Formula; Space group; Case; measured; Method; Remark; Calculated electronic band gap [eV]
Al9Si2O16(BO3); Cm, #8; -; -; HSE06; -; 6.80
In2TiO5; Cmcm; -; -; HSE06; -; 4.17
KYTe2; R-3m, #166; -; -; HSE06; -; 1.98
LaRu2SiAs; I4mm, #107; -; -; HISS+SOC; -; 0.00
Gd2SnAt2; P-3m1, #164; -; -; HSE06; -; 0.26
YPt2Si2; I4/mmm, #139; -; YPt2Si2 (P4/nmm): band gap = 0 eV (a metal, no gap); HISS; -; 0.00
Sn2Ge2S2TeSe; Pm, #6; -; -; HSE06; -; 1.22
AgTeO3; P21/c, #14; -; -; HSE06; -; 3.02
CuIn5; P4/mmm, #123; (100) biaxial strain, ε = -3%; -; PBEsol; -; 0.00
PrTh5H3Se10; P21/m, #11; -; -; HSE06; 4f levels left out; 1.55
CO2; Cmce, #64; -; -; GW (G₀W₀@PBE); -; 10.38
Rh2InSi; Pmmn; -; -; r2SCAN+rVV10; -; 0.00
BiMgGaS4; Imma, #74; -; -; r2SCAN; -; 0.25
tetragonal Mo5Si3; I4/mcm, #140; external pressure of 4 GPa; Mo5Si3 (I4/mcm) at ambient pressure: band gap = 0 eV (metallic, no gap); MS-B86bl; -; 0.00
ordered ScAs0.25Sb0.75; Cmmm, #65; -; -; PBEsol; -; 0.00
TlAgIrBr6; P312, #149; -; -; HSE06; -; 0.00